Calculated properties

Crystal; Symmetry; Case; Theory; Result; experiment
B2HfNb2Ru5; Cmmm; -; r²SCAN; "imaginary part of the interband dielectric function at 3 eV 32; imaginary part of the interband dielectric function at 5 eV 16"; -
C20H17N3O3; P1; at 0.5 GPa; rVV10; "longest C–neighbour distance in the first coordination sphere 1.510 angstrom; ΔV/V0 -3.338 %"; -
O4PuTh; R-3m; -; r²SCAN; average electron effective mass 7.60 m_e; -
BeCdO2; Pna2_1; for T = 600 K; r²SCAN; "median mean free path (MFP) of heat-conducting phonons 22 nm; v_median of heat-carrying phonons 2.5 km/s; median τph (heat carriers) 8.6 ps"; -
ClCr2ISe2; Pmm2; biaxially strained by +3% in the (001) plane; MVS; net magnetic moment μ 1.0 μB per atom; -
chalcopyrite BCuSe2; I-42d; biaxially strained by +1.5% in the (001) plane; WC; calculated lowest direct band-gap energy E_dir 1.271 eV; -
Ni2RhRu7; P3m1; -; r²SCAN; density of states within about 0.2 eV of the Fermi energy 0.960 states/eV per atom; -
ferrous oxide (FeO); P4_2/mmc; -; r2SCAN+U; cell volume per atom 12 A^3/atom; FeO (R-3m): volume = 10.04 Å³/atom (12 K, diffraction)